First-principles data

When alpha-lithium antimonide is calculated with revPBE, the mean electron effective mass is 0.28 electron masses.
As measured, ZnS (P63mc) at ambient pressure has an electron mass of 0.28 m_e (experimental value quoted from Madelung's 1992 compilation). When 2H-zinc sulphide (external pressure of 2.5 GPa) is calculated with DFT (PBEsol), the mean electron effective mass is 0.18 electron masses.
When Hf2Sn2TeS3Se4 (P1) is calculated with DFT (r2SCAN), the mean electron effective mass is 0.57 electron masses.
When HfSiC2 (R3m) (biaxially strained by +1.2% in the (0001) plane) is calculated with SCAN (remark: doubtful), the mean electron effective mass is 0.53 electron masses.
When zincblende aluminium phosphide (F-43m) (external pressure of 0.5 GPa) is calculated with DFT-LDA, the mean electron effective mass is 0.31 electron masses.
Experiment gives unstrained PbSe (NaCl type, Fm-3m) an electron mass of 0.3 m_e (300 K, density-of-states). We ran DFT (PBEsol) on B1 lead(II) selenide (+4.5% strain applied along the [001] axis) (remark: doubtful: the gap is so narrow that the bands may be inverted) and found that its mean electron effective mass is 0.11 electron masses.
When B4P3N (Cm) is calculated with GFN1-xTB (tight binding), the mean electron effective mass is 0.63 electron masses.
We ran WC on AlInSb2 (P-4m2) and found that its mean electron effective mass is 0.03 electron masses.
When chalcopyrite zinc germanium arsenide (biaxially strained by -1.5% in the (110) plane) is calculated with DFT (PBEsol) (remark: doubtful: the gap is so narrow that the bands may be inverted), the mean electron effective mass is 0.02 electron masses.
We ran DFT (r2SCAN) on Ca4ZnO5 (I4/mmm) and found that its mean electron effective mass is 0.49 electron masses.
When CaGa2SiO6 (P21) is calculated with DFT (r2SCAN), the mean electron effective mass is 0.45 electron masses.
When ZrHfO4 (I41/a) is calculated with SCAN, the mean electron effective mass is 0.86 electron masses.